Calculated properties

With HSE, we obtain for FeAlF6 (space group P-31c, #163) a calculated band gap of 5.5 eV.

Calculations on Tl2Rh2SnO6 (space group C2/m) with HSE yield a calculated band gap of 1.9 eV.

Calculations on SrOsCl6 (space group R-3m, #166) with HSE yield a calculated band gap of 1.6 eV.

With HSE, we obtain for BaCu2O2 (space group I41/amd, #141) (+4.5% shear strain between [100] and [001]) a calculated band gap of 2.6 eV.

Calculations on RbScHBP2O9 (space group P-1, #2) with HSE yield a calculated band gap of 7.1 eV.

Calculations on HfSe2 (space group Pca21) with HSE yield a calculated band gap of 1.5 eV. As measured, HfSe2 (P-3m1) has a band gap of 1.13 eV.

Calculations on SrPd2As2 (space group I4/mmm, #139) with HSE yield a calculated band gap of 0.0 eV. As measured, SrPd2As2 (ThCr2Si2 type, collapsed tetragonal, I4/mmm) has a band gap of 0 eV (a metal, no gap).

With GW (G0W0 from r2SCAN), we obtain for Y7ScO12 (space group C2/c) a calculated band gap of 6.1 eV.

With HSE, we obtain for NaCu3VS4 (space group P-43m, #215) a calculated band gap of 1.1 eV.

Calculations on TaVO5 (space group Pnma, #62) with r²SCAN yield a calculated band gap of 2.6 eV.

Calculations on NbAl8 (space group I4/mmm, #139) with HISS yield a calculated band gap of 0.0 eV.

Calculations on MgCdSeTe (space group R3m) (+1% biaxial strain in the (10-10) plane) with GW (G0W0 from r2SCAN) yield a calculated band gap of 2.1 eV.

Calculations on Ba4InNb3O12 (space group Im-3m) with HSE yield a calculated band gap of 0.0 eV.

With HISS, we obtain for NiCuAl2 (space group R3m, #160) a calculated band gap of 0.0 eV.

With r²SCAN, we obtain for Tutton salt K2Cu(SeO4)2·6H2O a calculated band gap of 1.5 eV.

With HSE, we obtain for VPoS2 (space group C2/m) a calculated band gap of 0.0 eV.

Calculations on MgZn2O3 (space group I4/mmm) with HSE yield a calculated band gap of 3.4 eV. As measured, MgZn2O3 (alloy, P63mc) has a band gap of 3.99 eV (film, optical transmission).

With r²SCAN, we obtain for ScZr4In (space group Cmmm) a calculated band gap of 0.0 eV.

Calculations on Sr2Pt4AuSn3 (space group P-4m2, #115) with r²SCAN yield a calculated band gap of 0.0 eV.

With HSE, we obtain for Y4AuO4(PO4)3 (space group P1, #1) a calculated band gap of 2.3 eV.

Calculations on Co3Se2S2 (space group C2/m, #12) with r²SCAN yield a calculated band gap of 0.0 eV.

Calculations on Sc4IrCu3 (space group P4/mmm, #123) with HISS yield a calculated band gap of 0.0 eV.

With r2SCAN+rVV10, we obtain for C24H16Cl4I2N4O4Ru2 (space group P-1, #2) a calculated band gap of 2.3 eV.

Calculations on C12H11N2O8V (space group P21/m, #11) with HSE yield a calculated band gap of 3.2 eV.

With HSE, we obtain for GaGeS (space group R-3m, #166) a calculated band gap of 0.7 eV.

With HSE, we obtain for GaB2P3 (space group P3m1, #156) a calculated band gap of 0.7 eV.

Calculations on In5P3S3 (space group Cm, #8) with GW (G0W0 from HSE06) yield a calculated band gap of 2.1 eV.

Calculations on MnNi3S4 (space group P-43m, #215) (-2.25% biaxial strain in the (110) plane) with PBEsol+DMFT yield a calculated band gap of 0.0 eV.

With LDA, we obtain for Mg6LaHf (space group P4/mmm, #123) a calculated band gap of 0.0 eV.

With HSE, we obtain for Al2Po3 (space group Imm2, #44) a calculated band gap of 0.6 eV.

With HSE, we obtain for (NH4)3KCu2Cl8·4H2O (space group P-4, #81) a calculated band gap of 3.5 eV.

Calculations on KBa2NpS5 (space group Immm, #71) with r2SCAN+rVV10 yield a calculated band gap of 0.6 eV.